DFT results

K2Mg2SbBi (P4mm)
functional: PBEsol+D3(BJ)
remark: doubtful: it includes the strain energy of another functional's geometry
energy of formation: -0.55 eV per atom

rhombohedral ordered Mg$_{0.75}$Cd$_{0.25}$Br$_2$ (R$\bar{3}$m)
functional: r2SCAN+rVV10
energy of formation: -1.54 eV per atom

Sc4ZnC2Pb (P-6m2)
functional: DFT-LDA
remark: doubtful: it includes the strain energy of another functional's geometry
energy of formation: -0.53 eV per atom

orthorhombic tantalum pentoxide (Ta$_2$O$_5$) (Pbam)
functional: SevenNet-0+D3(BJ) (machine-learned potential)
remark: doubtful: it relaxed to a cell whose proportions differ from the given one's by over 8%
energy of formation: -2.77 eV per atom
experiment: Ta2O5 (phase not stated): formation enthalpy -2089.2 kJ/mol

hexagonal Ti$_4$GaAsN$_2$ (P$\bar{6}$m2)
functional: DFT (r2SCAN)
energy of formation: -1.35 eV per atom

rhombohedral Cu$_2$Au$_4$ZnIn (R$\bar{3}$m)
functional: DFT (r2SCAN)
energy of formation: -0.13 eV per atom

rhombohedral HfZr$_2$NbZn$_8$ (R3m)
functional: DFT (r2SCAN)
energy of formation: -0.30 eV per atom

monoclinic GeSiS$_3$ (P2$_1$/c)
functional: DFT (r2SCAN)
remark: doubtful: it includes the strain energy of another functional's geometry
energy of formation: -0.57 eV per atom

hexagonal Co$_4$Zn$_3$Ga$_7$ (P6$_3$/mmc)
functional: r2SCAN+rVV10
energy of formation: -0.11 eV per atom

YNiAl4Ga2 (R-3m)
functional: r2SCAN+rVV10
energy of formation: -0.40 eV per atom

orthorhombic Y$_6$Ru$_5$Zn (Cmmm)
functional: DFT (r2SCAN)
energy of formation: -0.34 eV per atom

orthorhombic Ca$_2$Cu$_5$Au$_5$ (Pmmm)
functional: DFT (r2SCAN)
energy of formation: -0.37 eV per atom

orthorhombic manganese aluminum germanide (MnAlGe) (Pnma)
functional: DFT (r2SCAN)
energy of formation: -0.08 eV per atom

rhombohedral CdIn$_2$GeO$_6$ (R3)
functional: MACE-MPA-0 (machine-learned potential)
energy of formation: -1.63 eV per atom

rhombohedral YTi$_6$Sn$_4$ (R$\bar{3}$m)
functional: DFT (r2SCAN)
energy of formation: -0.50 eV per atom

tetragonal V$_4$CoIr$_4$ (I4/mmm)
functional: DFT (r2SCAN)
energy of formation: -0.42 eV per atom

tetragonal Mg$_2$Ta$_2$Sc (I4/mmm)
functional: MS2
energy of formation: 0.24 eV per atom

orthorhombic Ti$_2$RhNiAg$_2$Al$_2$ (F222)
functional: DFT (PBEsol)
energy of formation: -0.32 eV per atom

tetragonal uranium disilicide (USi$_2$) (I4$_1$/amd)
functional: SCAN
energy of formation: -0.18 eV per atom
experiment: formation enthalpy -0.451 eV/atom (direct-reaction calorimetry)

triclinic ScInTeS$_5$ (P1)
functional: PET-MAD-S 1.6 (machine-learned potential)
energy of formation: -0.81 eV per atom

orthorhombic Ga$_3$B$_2$As$_5$ (Imm2)
functional: PET-OMAD-S (machine-learned potential)
energy of formation: -0.08 eV per atom

tetragonal IrPtCu$_2$ (P4mm)
functional: DFT (r2SCAN)
energy of formation: 0.05 eV per atom

tetragonal neodymium tetraboride (NdB$_4$) (P4/mbm)
functional: B3LYP
energy of formation: -0.57 eV per atom
experiment: formation enthalpy -266 kJ/mol (at 298 K)

hexagonal MgCu$_5$ (P$\bar{6}$2m)
functional: DFT-LDA
remark: doubtful: it includes the strain energy of another functional's geometry
energy of formation: -0.01 eV per atom